Simulation summary

* lithium nickel vanadate (Imma), element: Li: the removal of an element (r²SCAN+U, with a rival that only a learned potential relaxed), in part estimated by learned potentials E$_{hull}$ of the fully Li-depleted phase (that phase excluded from the hull) 114 meV atom⁻¹, energy above hull after full Li removal 114 meV atom⁻¹
* NaTaN$_{2}$ (R$\bar{3}$m): r²SCANh theoretical energy band gap 2.25 eV
* CaCl2 (Fm-3m): r²SCAN+rVV10 net magnetization 0.00 μB per atom
* sodium monouranate (Cmmm): DFT-r2SCAN ρ$_{calc}$ 5.11 g/cc, E$_{hull}$ (compound itself excluded from the hull) 56 meV atom⁻¹, cohesive energy per atom 5.47 eV per atom; vs observed: density 5.71 g/cm³ (orthorhombic)
* CaAgAs (Pnma): r²SCAN, at 300 K with vibrations phonon-corrected volume V at room temperature from the r2SCAN meta-GGA 21.86 Å³ per atom; vs observed: CaAgAs (P-62m): volume 21.32 Å³/atom (diffraction)
* HfIr3 (Pm-3m), +2.4% biaxial strain in the (001) plane: DFT-PBEsol ρ$_{calc}$ 20.28 g/cc, mean nearest-neighbour (NN) spacing 2.776 Å, shortest Ir–neighbor distance in the first coordination shell 2.776 Å, first-shell Ir bond distance (max.) 2.841 Å, strain perpendicular to the (001) plane -2.349 %
* Be$_{2}$B$_{2}$O$_{5}$ (C2/c): DFT-PBE ρ$_{calc}$ 2.21 g/cc, E$_{hull}$ (compound itself excluded from the hull) 19 meV atom⁻¹, cohesive energy per atom 6.47 eV per atom
* Pb$_{2}$HgO$_{2}$Cl$_{2}$ (C2/m): DFT-HSE06 theoretical E$_{g}$^dir 3.75 eV, ρ$_{calc}$ 7.41 g/cc, E$_{hull}$ (compound itself excluded from the hull) -40 meV atom⁻¹
* KRh$_{2}$Te$_{2}$ (I4/mmm): DFT-r2SCAN ρ$_{calc}$ 6.59 g/cc, cohesive energy per atom 3.78 eV per atom, electronic density of states at the Fermi level N(E$_{F}$) 0.75 per eV per atom
* LiSn$_{2}$ (P4/mmm): DFT-PBEsol average volume per atom 22.4 Å³ per atom
* NaZn2 (Fd-3m): DFT (LDA) incompressibility 50 GPa
* rock-salt barium sulphide: DFT-r2SCAN theoretical minimum vertical band gap 2.695 eV; vs observed: smallest direct gap 3.94 eV (NaCl type, single crystal, 2 K, direct gap at X point)
* palmierite-type potassium strontium sulfate: DFT-HSE06 theoretical E$_{g}$^dir 7.92 eV
* Tl$_{3}$PbF$_{5}$ (P4/nmm): DFT-HSE06 theoretical energy band gap 3.83 eV
* TiCuAl (I4mm): DFT-r2SCAN (remark: doubtful: it includes the strain energy of another functional's geometry) ΔH$_{f}$ -0.31 eV per atom
* magnesium metagermanate (R32), +1.2% (0001) biaxial strain: rigid-ion Morse (force field) elastic strain energy 3.479 meV atom⁻¹, average in-plane stress (tensile positive) 4.642 GPa